Computed values

PET-OMat-S (machine-learned potential) gives K4ZnAsP (R3m) a formation energy of -0.44 eV per atom.

PBEsol gives ordered Ba0.5Sr0.5Cl2 (P4/nmm) (2:2 superlattice) a bulk modulus of 36 GPa.

r2SCAN with HSE06 band edges predicts that a vacancy on the lanthanum sublattice (V_La) in La3BiO6 (R-3) (remark: further charges may be stable) has a unpaired electrons (charge -2) of 1 and a unpaired electrons (charge -3) of 0.00.

In the lab, CdZn5Se6 (alloy, F-43m) shows a thermal conductivity of 3.946 W/(m K) (295 K, photopyroelectric diffusivity and effusivity). PBEsol predicts that CdZn5Se6 (R3m) has a lowest optical phonon at the zone centre (negative if imaginary) of 27.52 cm⁻¹, a mean lattice thermal conductivity at 300 K of 7.043 W/(m K), a lattice thermal conductivity across the c axis at 300 K of 7.872 W/(m K), a lattice thermal conductivity along the c axis at 300 K of 5.385 W/(m K) and a mean lattice thermal conductivity at 300 K with a single isotope of each element of 7.272 W/(m K).

r2SCAN predicts that MgPbZn2Se2S2 (Cm) has a formation energy of -0.88 eV per atom.

PBEsol gives Ba2SrRuO6 (I4/m) (-1% biaxial strain in the (001) plane) (remark: not the ground state) a lowest optical phonon at the zone centre (negative if imaginary) of 55.49 cm⁻¹.

r2SCAN+rVV10 gives K2TlRuCl6 (P-1) a field gradient Vzz (K) of 0.68 ×10²¹ V/m², a field gradient's asymmetry (K) of 0.52, a quadrupole coupling size (K) of 0.996 MHz, a highest NQR line (K) of 0.520 MHz, a field gradient Vzz (Tl) of 6.42 ×10²¹ V/m² and a field gradient's asymmetry (Tl) of 0.82.

r2SCAN with HSE06 band edges gives a selenium atom occupying an antimony lattice site (Se_Sb) in half-Heusler ScPtSb (F-43m) (at the chemical potential limit most favorable to the defect) (remark: further charges may be stable) a formation energy with Fermi level at valence band top (charge +1) of 1.53 eV and a formation energy with Fermi level at valence band top (charge 0) of 2.43 eV.

r2SCAN predicts that Ta2V4Co3C3 (C2/c) has a magnetisation of 0.18 T and a spin polarisation at Fermi level of -5 %.

r2SCAN predicts that LiCa2IO6 (P21/c) has a gap slope with pressure of 55.9 meV/GPa, a computed gap slope with log volume of -5.12 eV, a computed least direct gap slope with log volume of -5.18 eV and a hydrostatic bulk modulus of 91.5 GPa.

r2SCAN predicts that TiSiS (P4/nmm) has a permittivity at 633 nm (ε1) of 11 and a permittivity at 633 nm (ε2) of 21.

r2SCAN gives the (100) surface of La2Au2Ti3O10 (Cmce) a surface ionization energy of 5.52 eV.